DFT results

We ran r2SCAN on FeMnNi₂(11-20) surface (R3m, no. 160) (6.1 Å film) and found that its computed band gap Eg is 0.00 eV.

When Ag₃FO₄Se (P-43m, no. 215) is calculated with r2SCAN (remark: signs depend on the cell's orientation), the SHG coefficient d14 is -9.21 pm/V.

We ran r2SCAN on Ir₃Mg₂PdSn₄ (P-4m2, no. 115) and found that its interband ε2 at 0.5 eV is 60, its interband ε2 at 0.75 eV is 36, its interband ε2 at 1 eV is 35, its interband ε2 at 1.25 eV is 31, its interband ε2 at 1.5 eV is 24 and its interband ε2 at 2 eV is 22.

We ran r2SCAN on Bi₃O₆Sc (R-3, no. 148) and found that its F_vib(50 K) is 48 meV/atom, its F_vib(100 K) is 44 meV/atom, its F_vib(200 K) is 29 meV/atom, its F_vib(298 K) is 5 meV/atom, its F_vib(600 K) is -109 meV/atom and its F_vib(1000 K) is -318 meV/atom.

When MgCoSiO4 (Pnma) is calculated with r²SCAN+U shifted to the HSE06 gap, the refractive index at 589 nm for light polarized along a is 1.73, the refractive index nb at 589 nm is 1.75 and the refractive index n in the crystallographic c direction at λ = 589 nm is 1.74.

When AsBiCs₄P₂Sr₄ (I4mm, no. 107) is calculated with PET-OMat-S (machine-learned potential), the modulus of rigidity (Hill average) is 7.02 GPa, the Young's modulus (Voigt–Reuss–Hill average) is 18.33 GPa, the maximum zone-centre vibrational frequency of the computational cell is 184.5 cm-1, the formation energy referenced to the P4mm phases of Cs₂Sr₂PAs and Cs₂Sr₂PBi is 2.187 meV/atom, the ν_VRH is 0.306 and the vL (polycrystal) is 2.533 km/s.

When ordered HgS₀.₄Te₀.₆ (Imm2, no. 44) is calculated with HSE06, the computed band gap Eg is 0.00 eV.

We ran PBEsol on a neutral Ga-on-Al antisite in Ga3AlAs2Sb2 (Cmm2) (32-atom cell, from the pure elements) and found that its E_f is 0.10 eV.

When F₆GaY(100) surface (Fm-3m, no. 225) (top layer F, then YGaF₄) is calculated with r2SCAN, the Δz of surface F (positive away from the slab center) is 0.02 Å.

We ran r²SCAN+rVV10 on Ba₃La₃MgTe₈ (R-3m, no. 166) and found that its volume is 39.4 Å3/atom.

We ran r2SCAN on CoLa₂Ni (Amm2, no. 38) and found that its maximum local magnetic moment is 1.50 Bohr magnetons, its volume magnetization μ0M is 0.00 T, its spin polarization ratio at the Fermi energy (absolute value) is 0.00 % and its energy change from FM to the most stable non-FM ordering is -16 meV per magnetic atom.

We ran r2SCAN on B₂GaRu₅W₂ (P4/mbm, no. 127) and found that its interband ε2 at 3 eV is 24 and its interband ε2 at 5 eV is 16.

When Au2CuSn4 (C2/m) is calculated with r2SCAN, the shortest interatomic distance is 2.680 Å.

We ran r²SCAN+U on Co₃Mg₂O₈ (P-1, no. 2) and found that its EFG Vzz (Mg) is -0.86 ×10²¹ V/m², its magnesium electric field gradient (EFG) asymmetry parameter is 0.18, its magnitude of the Mg quadrupole coupling constant is 4.12 MHz and its maximum magnesium nuclear quadrupole resonance (NQR) frequency is 1.23 MHz.

We ran r²SCAN+U on CoO₆Sc₂Ti (R3, no. 146) (at 600 K) and found that its κL along a is 4.2 W/m·K, its lattice contribution to the b-axis thermal conductivity is 4.2 W/m·K and its κL along c is 4.0 W/m·K.

When Bi₂BrLuO₄ (P4/mmm, no. 123) (at 300 K) is calculated with r2SCAN, the frequency below which phonons contribute 50% of κL in 100 nm grains is 71 cm-1 and the frequency below which phonons contribute 90% of κL in 100 nm grains is 325 cm-1.

We ran r2SCAN on CuLa₄Ni₂ (Cc, no. 9) and found that its EFG Vzz (Cu) is 6.43 ×10²¹ V/m², its copper electric field gradient (EFG) asymmetry parameter is 0.66, its magnitude of the Cu quadrupole coupling constant is 34.2 MHz and its maximum copper nuclear quadrupole resonance (NQR) frequency is 18.3 MHz.

In experiments on PtY (Pnma), the formation enthalpy is -208 kJ/mol, or -1.078 eV/atom (powder, direct synthesis calorimetry at 1473 K). When FeB-type PtY is calculated with r²SCANh, the formation energy is -1.39 eV atom⁻¹.

We ran r2SCAN on Al₂AuBaGe (I4mm, no. 107) and found that its interband ε2 at 0.5 eV is 59, its interband ε2 at 0.75 eV is 36, its interband ε2 at 1 eV is 20, its interband ε2 at 1.25 eV is 16, its interband ε2 at 1.5 eV is 14 and its interband ε2 at 2 eV is 22.

When interstitial H in ordered Mg₀.₂₅Zn₀.₇₅Se (P-43m, no. 215) is calculated with r²SCAN with HSE06 band edges, the ε(+1/−1) − Ev is 1.73 eV and the Ec − ε(+1/−1) is 0.90 eV.

When AlMnO₅Zr (Cmc2₁, no. 36) is calculated with r²SCAN+U (remark: the magnetic order is undecided), the magnetic moment is 0.50 μB per atom.

When BaOsO3 (Pm-3m) (at 12 GPa) is calculated with r2SCAN, the average DOS within approximately ±0.2 eV of the Fermi level is 0.760 states/eV per atom.

When Cl₈Fe₂Pt (C2/m, no. 12) is calculated with r²SCAN+U+rVV10, the formation energy is -0.82 eV atom⁻¹.

When Rb3NaW2O8 (P-3m1) is calculated with r2SCAN, the EFG Vzz (Na) is -0.64 ×10²¹ V/m², the sodium electric field gradient (EFG) asymmetry parameter is 0.00, the magnitude of the Na quadrupole coupling constant is 1.62 MHz, the maximum sodium nuclear quadrupole resonance (NQR) frequency is 0.809 MHz, the EFG Vzz (W) is -10.1 ×10²¹ V/m² and the tungsten electric field gradient (EFG) asymmetry parameter is 0.00.